Calculated properties

- FeO$_3$Ti (Cc): r2SCAN+U EFG V$_{zz}$ (Fe) 15.8 ×10²¹ V/m², EFG asymmetry parameter η at the Fe site 0.24, EFG V$_{zz}$ (Ti) 1.98 ×10²¹ V/m², EFG asymmetry parameter η at the Ti site 0.60, magnitude of the Ti quadrupole coupling constant 11.8 MHz, max. NQR freq. (Ti) 2.43 MHz
- Ag$_2$LaPd (R3m): GGA-PBEsol lowest q = 0 optical phonon frequency ν$_{opt}$ (minus sign if imaginary) 53.88 cm⁻¹
- SrLaCoO4 (I4mm): r2SCAN+U high-frequency edge of the phonon DOS 749 cm⁻¹, highest LO phonon frequency at Γ 691 cm⁻¹, arithmetic mean of the phonon frequencies 311 cm⁻¹, Debye temperature from the first moment of the phonon density of states 597 K, maximum phonon gap 0 cm⁻¹, E$_{ZPE}$ 57.9 meV/atom
- NiWO4 (P2/c): revTPSS (remark: in its own antiferromagnetic order) magnetic moment per atom 0.00 Bohr magnetons per atom
- SiGe(110) (F-43m) grown on PbTi$_3$O$_7$(100) (P2$_1$/m): r2SCAN+rVV10 work of separation 1.65 J/m^2, shortest interatomic distance across the interface 1.67 Å, interface dipole potential 2.17 eV
- C24H32O5 (P1): r2SCAN+rVV10 hull distance 167 meV/atom, E$_{coh}$ 4.70 eV atom⁻¹, density 1.27 g/cm3
- C$_{26}$H$_{10}$F$_2$N$_4$Se$_2$ (P-1): r2SCAN+rVV10 m*$_{DOS}$ (electrons) 2.9 m₀, N$_c$ at 300 K 1.2e+20 cm^-3, E$_{CB2}$ − E$_{CB1}$ 2.25 eV, valence-band hole effective mass 3.7 m₀, m*$_{DOS}$,h 4.4 m₀, N$_V$ (300 K) 2.3e+20 cm^-3
- AgO$_3$P (R-3), on the lattice of AgVO3: HSE calculated bandgap 1.92 eV
- Ga$_2$MgN$_4$Sn (Pmm2): LDA Debye temperature from elastic constants 535.2 K
- AsTeY (Pnma), p-type transport: HSE06 + spin-orbit coupling 300 K Seebeck coefficient when doped to 1e+19 carriers per cubic centimeter -5 uV/K, 300 K Seebeck coefficient when doped to 1e+21 carriers per cubic centimeter 9 uV/K
- Cu$_2$Pd$_5$V (I4/mmm): r²SCAN magnetic moment per atom 0.00 Bohr magnetons per atom
- Tb6NiBr10 (P-1): r2SCAN+rVV10 shifted to the HSE06 gap principal index of refraction at λ = 589 nm with vibration direction 46° from c 1.61, RI at 589 nm (vibration direction 39° from a) 1.86, RI at 589 nm (vibration direction 30° from b) 1.80
- AgF$_5$Se (Pnma): HSE calculated bandgap 5.25 eV
- Y2InC (R-3m): r²SCAN bare conduction-electron plasma energy E$_p$ 3.38 eV, lowest principal unscreened plasma frequency 1.96 eV, ħω of the lowest plasmon 12.25 eV, opaque-surface solar absorptance α$_{sol}$ 51 %, VLT (10 nm film) 40 %, width of the hyperbolic frequency range 0.00 eV
- W$_2$C(010) (Pbcn) grown on Ti$_8$C$_5$(0001) (R-3m): r2SCAN+rVV10 work of separation 5.21 J/m^2, shortest interatomic distance across the interface 1.92 Å, work function of W$_2$C minus that of Ti$_8$C$_5$ -0.15 eV
- As$_2$Ba$_4$Bi (I-42d): r2SCAN+rVV10 Fermi-level DOS projected onto Ba 5d orbitals (per eV per Ba atom) 0.36, Fermi-level DOS projected onto Bi 6s orbitals (per eV per Bi atom) 0.009, Fermi-level DOS projected onto Bi 6p orbitals (per eV per Bi atom) 2.49, Fermi-level DOS projected onto As 4s orbitals (per eV per As atom) 0.010, Fermi-level DOS projected onto As 4p orbitals (per eV per As atom) 1.66
- Ga$_7$Sc (Fm-3m): r²SCAN L* (CIELAB colour) 92, a* coordinate in CIELAB color space 2, b* value 1, CIE 1976 a,b chroma 2
- ordered BeZn$_{0.5}$Hg$_{0.5}$S$_2$ (P-42m), +1% biaxial strain in the (001) plane: r²SCAN mean atomic volume 18.4 Å^3/atom
- MoAl5 (R-3c): r²SCAN mean atomic volume 15.2 Å^3/atom; vs observed: volume = 15.47 Å³/atom (diffraction)
- Cl$_6$KPbTi (Cc): HSE highest Ti on-site moment magnitude within atom-centered spheres 0.81 Bohr magnetons
- C$_4$MoTi$_6$V (R3m): r²SCAN ΔE$_f$ -0.67 eV atom⁻¹
- S$_4$Sc$_3$ (I4/mmm): r²SCAN width of the hyperbolic frequency range 0.16 eV, average interband ε₂ between 800 and 2500 nm 0.76
- CaO$_6$SiTe (P312), temperature: 300: Boltzmann equation in PET-MAD, on a structure that the potential relaxed and DFT didn't off-diagonal share of the lattice thermal conductivity at 300 K in an MLIP-based BTE calculation 1.18 %, 4-phonon scattering normalised by total scattering for heat-transporting modes at 300 K (phonon Boltzmann equation, MLFF) 2.9 %, mean free path above which phonons carry half of the heat at 300 K (Boltzmann transport, machine-learned potential) 47.5 nm, κ$_{ph}$(300 K) along a from Boltzmann transport with a machine-learned force field 17.65 W m⁻¹ K⁻¹, lattice thermal conductivity along the b axis at 300 K from the Boltzmann transport equation with a machine-learning potential 17.65 W m⁻¹ K⁻¹, c-axis lattice thermal conductivity at 300 K from the Boltzmann transport equation with a machine-learned potential 6.78 W m⁻¹ K⁻¹
- CoLaO$_6$RuSr (Pc): r2SCAN+U magnitude of the La quadrupole coupling constant 48.1 MHz, max. NQR freq. (La) 10.1 MHz, EFG V$_{zz}$ (Co) 9.06 ×10²¹ V/m², EFG asymmetry parameter η at the Co site 0.33, magnitude of the Co quadrupole coupling constant 92.0 MHz, max. NQR freq. (Co) 19.5 MHz